At the DFT-r2SCAN level, HfIr2Zn [P4/mmm] (remark: metallic, and in good metals electrons carry most of the heat) shows an electronic thermal conductivity from the Wiedemann–Franz law at room temperature of 70 W/m·K, a B/G ratio of 2.61, a compressional wave velocity of 4.50 km s⁻¹, a transverse elastic wave velocity vt of 2.27 km s⁻¹, a Debye velocity of 2.54 km s⁻¹, a Debye characteristic temperature of 305 K and a minimum lattice thermal conductivity κ_min of 0.82 W/m·K.
According to r²SCAN+rVV10, Li3LaTe3 [R-3] has an absolute value of eQV_zz/h at the lanthanum nucleus of 4.82 MHz, a La NQR frequency ν_NQR (highest line) of 1.03 MHz, an EFG tensor eigenvalue Vzz for Te of 3.67 ×10²¹ V/m² and a quadrupole asymmetry parameter for tellurium of 0.36.
According to r²SCAN+rVV10, cubic RuS2(100)/rhombohedral Cs2O(10-14) has a work of separation of 0.475 J/m2, a closest atomic contact across the interface of 3.38 Å and an interfacial dipole energy of 2.34 eV.
At the r²SCAN+rVV10 level, ordered Y3SnTe0.5Se1.5 [C2/m] shows an imaginary part of the interband dielectric function at 0.5 eV of 13, an imaginary part of the interband dielectric function at 0.75 eV of 11, an imaginary part of the interband dielectric function at 1 eV of 9.2, an imaginary part of the interband dielectric function at 1.25 eV of 9.9, an imaginary part of the interband dielectric function at 1.5 eV of 9.2 and an imaginary part of the interband dielectric function at 2 eV of 9.8.
At the DFT-r2SCAN level, SmGG [Ia-3d] shows a one-dimensional r.m.s. amplitude of vibration of samarium atoms at 0 K of 0.030 Å, a one-dimensional r.m.s. amplitude of vibration of gallium atoms at 0 K of 0.035 Å and a one-dimensional r.m.s. amplitude of vibration of oxygen atoms at 0 K of 0.052 Å.
According to DFT-r2SCAN, K2ScSi4O10F [I4/m] (at 300 K) has an isochoric heat capacity Cv of 1.97 MJ/(m³ K).
According to DFT-r2SCAN, K3Tb(PO4)2 [P2_1/m] has an elastic constant C11 of 94.9 GPa, an elastic constant C12 of 24.4 GPa, an elastic constant C13 of 33.5 GPa, an elastic constant C22 of 121 GPa, an elastic constant C23 of 41.8 GPa and an elastic constant C33 of 154 GPa.
At the r²SCAN+rVV10 level, amorphous Si0.62Ca0.38O1.22N0.27 (remark: a learned potential made the glass) shows an optical relative permittivity ε_opt of 2.85 and an ε(0) of 9.33.
At the r²SCAN+rVV10 level, Fm-3m Cu(100) on P21 HfZrO4(001) [ferroelectric hafnia (100)] (remark: this method failed a lab check: work of separation) shows a work of separation of 1.16 J/m2.
At the r²SCAN+rVV10 level, Ca(111) bonded to TiAl-ended Ti3AlN(111) shows a work of separation of 2.25 J/m2, an effective work of adhesion min(W_sep, 2γ_metal) of 1.12 J/m2, a contact angle of 0 degrees and a film–substrate separation of 2.67 Å.
At the r²SCAN+rVV10 level, CuSeO4·5H2O [P-1] shows a CBM effective mass of 37.00 m_e.
According to DFT-HSE06, ordered Ba0.5Sr0.5O [P-3m1] has an average volume per atom of 19 Å³/atom.
According to r²SCANh, LiEuPSe4 [Ama2] has a unit-cell edge length a of 9.823 Å, a lattice parameter b of 9.939 Å and a c-axis length of 7.507 Å. In the lab, LiEuPSe4 (Ama2) shows a = 10.559, b = 10.415, c = 6.492 Å (crystal structure refinement, on the paper's own axes).
According to DFT-PBEsol, a slab cut parallel to the (10-10) plane of Na3Ba3AsSb2 (about 7 Å thick (on the ordered crystal's own axes), with Sr for the outermost Ba) has an average distance from each atom to its closest neighbor of 3.179 Å, a geometric thickness (center to center of the outermost atoms) of 5.311 Å and a nearest-neighbour separation between a substitutional atom and the host film of 3.159 Å.
According to DFT-r2SCAN, TiNb2Ge2 [P4/mbm] has a ħω_p (intraband, unscreened) of 2.29 eV, an unscreened plasma energy (minimum over polarisation directions) of 2.15 eV, an energy of the lowest-lying plasmon of 19.30 eV, a plasmonic quality factor −ε1/ε2 at 633 nm of 0.02, a solar energy absorption of an opaque layer of 44 % and a visible light transmittance of a 10 nm film of 26 %.
At the DFT-r2SCAN level, Ga8BiAs7(100) [F-43m] (terminated by a half-occupied layer of Ga over 4 As, 4 Ga and BiAs3, from the bulk band edges) shows a surface ionization potential (IP) of 4.6 eV.
According to DFT-PBEsol, a neutral Cu-site vacancy (V_{Cu}) (site 1 of 2) in CaPd6Cu6 [C2/m] (26-atom cell) (remark: doubtful: the average over energy may be far from the value at the Fermi level itself, and can even change the other way) has a N(E) within ~0.4 eV of EF of 0.489 states/eV per atom.
At the MACE-MPA-0 (machine-learned potential) level, anti-rutile dititanium nitride (-3% biaxial strain in the (110) plane) shows a wavenumber of the lowest-lying optical phonon at the Brillouin zone centre (negative if imaginary) of 73.47 cm-1.
At the DFT-r2SCAN level, SrNiRhCu [R3m] shows an elastic constant C11 of 194 GPa, an elastic constant C12 of 73.7 GPa, an elastic constant C13 of 22.8 GPa, an elastic constant C33 of 124 GPa, an elastic constant C44 of 12.8 GPa and an elastic constant C14 of 5.6 GPa.
At the DFT-r2SCAN level, Pd3Pt3Zn2 [Pmmm] shows a compression modulus of 202 GPa.
According to DFT-r2SCAN, Nb4Mo3Mn [P4/mmm] has a shortest Nb–Mn distance of 2.76 Å and a shortest Nb–Mo distance of 2.76 Å.
At the Boltzmann equation in r²SCAN+rVV10 level, AgIn3Sb2Te2 [P-4m2] (remark: without scattering by electrons) shows a r2SCAN Boltzmann-transport lattice thermal conductivity anisotropy (highest/lowest direction) at room temperature of 1.58, a 300 K lattice thermal conductivity (LTC) in the lowest-κ direction from r2SCAN Boltzmann transport calculations of 1.90 W/m·K and a direction-averaged lattice contribution to the thermal conductivity at room temperature from Boltzmann transport theory at the r2SCAN level of 2.64 W/m·K.
At the DFT-PBEsol level, UPd5Al2 [I4/mmm] (+2.25% biaxial strain in the (110) plane) (remark: doubtful: the result may have an error that comes from the set-up or the analysis) shows a maximum local spin moment of 1.923 μB.
At the DFT-r2SCAN level, ScHfN [P3m1] shows an imaginary part of the interband dielectric function at 3 eV of 8.1 and an imaginary part of the interband dielectric function at 5 eV of 7.5.